DFT results

| Crystal | Space group | System | Functional | Remark | Highest Γ-point phonon frequency [1/cm] | lab value |
|---|---|---|---|---|---|---|
| K3AuGe4 | Pmmn | - | r²SCAN | without LO-TO splitting | 264 | - |
| SrCu2In5 | C2/m | - | GGA-PBEsol | without LO-TO splitting | 194 | - |
| L12 Pt3Ag | Pm-3m | +1.6% uniaxial strain along [001], other dimensions held | EAM (force field) | without LO-TO splitting | 182 | - |
| RuIr3 | Pmmm | - | PET-OMAD-S (machine-learned potential) | without LO-TO splitting | 209 | - |
| Cu8Sb | I4/mmm | - | GGA-PBEsol | without LO-TO splitting | 225 | - |
| GaOF | R3m | at 6 GPa | PET-OMAD-S+D3(BJ) (machine-learned potential) | without LO-TO splitting | 586 | - |
| GaIn3As3Sb | Cm | - | PET-OMat-S (machine-learned potential) | without LO-TO splitting | 229 | - |
| Sc6FeSe2 | P-62m | - | SevenNet-0 (machine-learned potential) | without LO-TO splitting | 249 | - |
| ordered In0.25Al0.75Sb | P3m1 | +3% biaxial strain in the (11-20) plane, other dimensions held | r²SCAN | without LO-TO splitting | 302 | - |
| perovskite KZnF3 | - | +2.4% biaxial strain in the (110) plane | GGA-PBEsol | without LO-TO splitting | 419 | unstrained KZnF3 (Pm-3m): highest zone-centre phonon 408.1 cm⁻¹ (single crystal, infrared reflectivity at room temperature) |